* monoclinic La2ZnS4 (lanthanum zinc sulfide) (P21/m): HSE06 hybrid DFT calculated direct band gap 1.74 eV, calculated energy gap including spin-orbit interaction 1.50 eV
* tetragonal intermetallic NiIr4ZnGa2 (P4/mmm): r2SCAN meta-GGA CIE L* 78, CIE a* 1, b* coordinate in CIELAB colour space 1, CIELAB chroma C* 1
* tetragonal La2SbP (P4/mmm): r2SCAN+rVV10 Im ε_inter at ħω = 3 eV 9.7, Im ε_inter at ħω = 5 eV 8.1
* LaLuY2O6 (Pm), +1% uniaxial strain along [100]: HSE06+BSE RI at 589 nm (incl. excitons) 2.146
* Mg(IO3)Cl (Cmce): r2SCAN+rVV10 mean net atomic charge of Mg from Bader analysis 1.77 e, mean net atomic charge of I from Bader analysis 2.74 e, mean net atomic charge of Cl from Bader analysis -0.79 e, mean net atomic charge of O from Bader analysis -1.24 e
* orthorhombic intermetallic Zr2NbPt (Ama2): r2SCAN meta-GGA N(E_F) 0.74 per eV per atom
* tetragonal intermetallic Y2Pt9Bi (P4/mmm): r2SCAN meta-GGA ω_p 3.04 eV, rms electron group velocity at E_F 3.69 ×10⁵ m/s, electrical resistivity times electron MFP 22.4 ×10⁻¹⁶ Ω m², minimum plasma frequency 2.84 eV, max. plasma freq. 3.14 eV, product of resistivity and electron mean free path along the most favourable axis 21.8 ×10⁻¹⁶ Ω m²
* orthorhombic MgNiO2 (magnesium nickel oxide) (Pmmm): LDA+U CBM effective mass 1.19 mₑ
* Ti2MoN3 (Immm): DFT (PBEsol) calculated band gap 0.0 eV
* tetragonal intermetallic Ca2AuZn4Ga3 (P-4m2): r2SCAN meta-GGA gold 5d occupation number per atom 9.7, occupied Au 5d band centre relative to E_F -4.89 eV, zinc 3d occupation number per atom 10, occupied Zn 3d band centre relative to E_F -7.52 eV, gallium 4s occupation number per atom 1.6, occupied Ga 4s band centre relative to E_F -6.40 eV
* trigonal RbTlMoBr6 (rubidium thallium molybdenum bromide) (P-31c): r2SCAN+U+rVV10 rubidium 4p occupation number per atom 6.0, Rb 4p-band center vs. VBM (occupied states) -10.05 eV, thallium 6s occupation number per atom 1.6, Tl 6s-band center vs. VBM (occupied states) -4.38 eV, thallium 6p occupation number per atom 1.1, molybdenum 4d occupation number per atom 4.6
* Ti2Ta2C3 (C2/m): r2SCAN meta-GGA first-neighbor distance r(Ti–C) 2.12 Å, first-neighbor distance r(Ta–C) 2.13 Å
* ZrGe2O6 (C2/c), electrons: HSE06 with spin–orbit coupling Seebeck coefficient S at T = 600 K and doping concentration 1e+18 cm⁻³ -604 μV/K, Seebeck coefficient S at T = 600 K and doping concentration 1e+19 cm⁻³ -407 μV/K, Seebeck coefficient S at T = 600 K and doping concentration 1e+20 cm⁻³ -222 μV/K, Seebeck coefficient S at T = 600 K and doping concentration 1e+21 cm⁻³ -73 μV/K
* rutile MnF2 (P42/mnm): MS2 isotropic modulus of rigidity 27.4 GPa, Young's modulus (isotropic average) 74.8 GPa, Poisson's ratio of a randomly oriented polycrystal 0.366, elastic modulus C11 104 GPa, elastic modulus C12 84.9 GPa, elastic modulus C13 78.0 GPa [experimental value: shear modulus = 30.8 GPa (rutile, 298 K, Hill average from single-crystal elastic constants, ultrasonic pulse), Poisson's ratio = 0.341 (rutile, 300 K, Hill average of single-crystal constants, pulse ultrasonic), C11 = 105 GPa (single crystal, 200 K, ultrasonic velocity), C12 = 81.6 GPa (rutile, single crystal, ultrasonic light diffraction), C13 = 70.9 GPa (295 K, average of earlier room-temperature measurements)]
* orthorhombic intermetallic SrPtCu (Imma): r2SCAN meta-GGA bulk modulus B 95 GPa
* cubic intermetallic MgInGa4 (F-43m): r2SCAN meta-GGA indium 5s occupation number per atom 1.4, occupied In 5s band centre relative to E_F -4.12 eV, indium 5p occupation number per atom 1.7, occupied In 5p band centre relative to E_F -3.95 eV, gallium 4s occupation number per atom 1.2, occupied Ga 4s band centre relative to E_F -5.57 eV
* tetragonal intermetallic MoFeRh14 (P4/mmm): r2SCAN meta-GGA N(E_F) 1.08 per eV per atom
* hexagonal La3CuSiS7 (P63), zirconium-for-lanthanum substitution: r2SCAN with HSE06 band edges (remark: further charges may be stable) 300 K emission peak width (FWHM) for capture of a VBM hole by the 0 charge state 0.33 eV
* SrFeZnP (P4/nmm): r2SCAN+rVV10 N(E_F) 0.48 per eV per atom
* monoclinic tin(IV) pyrophosphate (P21/c): r2SCAN meta-GGA highest lattice vibrational frequency 1274 1/cm, highest LO phonon frequency at Γ 1274 1/cm, phonon band center 525 1/cm, Θ_D from the first moment of the phonon DOS 1007 K, maximum phonon gap width Δω_max 236 1/cm, zero-point vibrational energy (ZPVE) 97.7 meV atom⁻¹
* orthorhombic intermetallic Y2NiIr2 (Immm): r2SCAN meta-GGA Y-4d N(E_F) per eV per Y atom 0.35, Ni-3d N(E_F) per eV per Ni atom 0.57, Ir-5d N(E_F) per eV per Ir atom 0.52
* orthorhombic YCoSi2 (yttrium cobalt silicide) (Cmcm), (010) facet, terminated by Si over Y: r2SCAN meta-GGA surface formation energy 1.8 J/m²
* rhombohedral Hf2Ru3Sb2 (hafnium ruthenium antimonide) (R3m), at a temperature of 300 K: r2SCAN meta-GGA third- to second-order force ratio F_3/F_2 in percent at classical thermal displacements 12, four-phonon share of heat-carrying phonon scattering in per cent 3, percentage contribution of tunneling to thermal conductivity 1
* alpha-B2O3 (P3121), -1.5% uniaxial strain along [0001]: GLLB-SC (remark: doubtful) harmonic average of the effective mass of holes over crystal directions 4.244 mₑ